Q: What does r2SCAN with HSE06 band edges give for S on O's site in InSiO3 (P-31m) (in the growth that favours it most) (remark: further charges may be stable)?
A: The energy of formation for net charge 0 with the electron chemical potential at the VBM is 2.24 eV, the energy of formation for net charge -1 with the electron chemical potential at the VBM is 6.57 eV and the energy of formation for net charge -2 with the electron chemical potential at the VBM is 10.89 eV.

Task: estimate the vdW-DF2 result for YScPtPd (F-43m).
Answer: electronic density of states near the Fermi level (within about 0.2 eV) 0.701 states/eV per atom and average Fermi velocity 5.388 10⁵ m/s

Q: What does Boltzmann equation in r2SCAN give for AlN?
A: The r2SCAN BTE coherent share of κ_lat at 300 K is 0.03 %, the r2SCAN Boltzmann-transport lattice thermal conductivity anisotropy (highest/lowest direction) at 300 K is 1.12, the minimum principal component of κ_ph(300 K) from the BTE at the r²SCAN level is 311.57 W/m·K, the ⟨Γ/ω⟩ (phonon BTE, r2SCAN, 300 K) is 0.19 % and the isotropic average of the lattice thermal conductivity at 300 K at the r2SCAN level is 336.9 W/m·K.
As measured, AlN (P63mc) has a thermal conductivity of 180 W/(m K) (substrate ceramic).

Q: What does r2SCAN+rVV10 give for C12H36Cl2MoP4 (I-42m)?
A: The E_hull is 42 meV atom⁻¹, the cohesive energy is 3.89 eV/atom and the theoretical density is 1.49 g/cc.

Task: estimate the r2SCAN result for MoV5 (Cmmm).
Answer: min. optical phonon freq. at Γ (imag. as negative) 155.1 1/cm

Q: What does r2SCAN give for PdCo3Ca2Ge2P2 (C2)?
A: The V/N is 16 Å³/atom.

Q: What does r2SCAN with spin–orbit coupling give for Fe3Te4 (R-3)?
A: The orbital contribution to the Fe magnetic moment with spins oriented along the a axis is 0.092 μ_B.

Q: What does r2SCAN give for CuIrZrMg (F-43m) (remark: metallic, and in good metals electrons carry most of the heat)?
A: The Pugh's ratio B/G is 3.12, the P-wave velocity V_P is 4.69 km s⁻¹, the shear-wave speed c_s is 2.22 km s⁻¹, the average sound speed v_avg is 2.50 km s⁻¹, the Debye temp. is 294 K and the κ_min is 0.79 W/m·K.

Task: estimate the r2SCAN+U result for FeCu3La2Sr2O10 (Pbam).
Answer: heat of formation -2.4 eV/atom

Task: estimate the r2SCAN result for Bi2MnSc6 (P-62m).
Answer: N_3d(E_F) of Sc in states/(eV·Sc atom) 0.54, N_3d(E_F) of Mn in states/(eV·Mn atom) 0.092, N_6s(E_F) of Bi in states/(eV·Bi atom) 0.002 and N_6p(E_F) of Bi in states/(eV·Bi atom) 0.045

Task: estimate the r2SCAN result for Pd21Mn11(111) (P4/mmm).
Answer: surface energy 1.5 J m-2

Task: estimate the r2SCAN result for 121Sb Mössbauer spectroscopy of ZnZr5Sb2 (I4/mcm).
Answer: Sb isomer shift relative to InSb 2.22 mm/s, eQV_zz(Sb) -5.32 mm/s, antimony electric field gradient (V_zz) 12.1 ×10²¹ V/m² and asymmetry parameter η of the Sb EFG tensor 0.93

Task: estimate the HSE06 result for a complex of Si replacing Y and an Y-site vacancy in bixbyite Y2O3 (remark: the host may rearrange around Si_Y–v_Y(-4); Si_Y–v_Y(-4) may not be converged).
Answer: (-2/-4) CTL above the VBM 5.29 eV and (-2/-4) CTL below the CBM 0.37 eV

Task: estimate the PET-OMat-S (machine-learned potential) result for pyrite-type MgF2 (at a pressure of 8 GPa).
Answer: V/N 10 Å³/atom
Measurements on MgF2 (P42/mnm) at ambient pressure find a volume of 10.73 Å³/atom (diffraction).

Task: estimate the r2SCAN+rVV10 result for Bi2Sr3Se6 (R-3m) (at a temperature of 300 K).
Answer: median heat-carrier MFP 12 nm, median speed of heat-carrying phonons 1.5 km s⁻¹ and median τ_ph (heat carriers) 8.1 ps

Q: What does r2SCAN give for Au2Ag3Sr2 (C2/m)?
A: The computed electronic band gap E_g with SOC included is 0.00 eV.